Values from experiment

Nd3S4 (I-43d, 28 atoms per cell, diffraction) by measurement -> cell volume 619.6 Å³, or 22.13 Å³ per atom
K2FeCoC6N6 (Fm-3m, 64 atoms per cell, diffraction) by measurement -> cell volume 1024 Å³, or 16.00 Å³ per atom
PbMoO4 (wulfenite, I41/a, 24 atoms per cell) by measurement -> cell volume 357.1 Å³, or 14.88 Å³ per atom
Sm2Pd2Pb (P4/mbm, Z = 2, diffraction) by measurement -> cell volume 229.1 Å³, or 22.91 Å³ per atom
MnTe (α, NiAs type, P63/mmc, Z = 2, 298 K) by measurement -> cell volume 99.96 Å³, or 24.99 Å³ per atom
H8AuC2S2N4Cl (C2/c, 72 atoms per cell, 293 K, diffraction) by measurement -> cell volume 903.8 Å³, or 12.55 Å³ per atom
GdAsO4 (zircon, I41/amd, 24 atoms per cell) by measurement -> cell volume 323.4 Å³, or 13.48 Å³ per atom
Rb2PtCl6 (K2PtCl6 type, Fm-3m, 36 atoms per cell) by measurement -> cell volume 964.4 Å³, or 26.79 Å³ per atom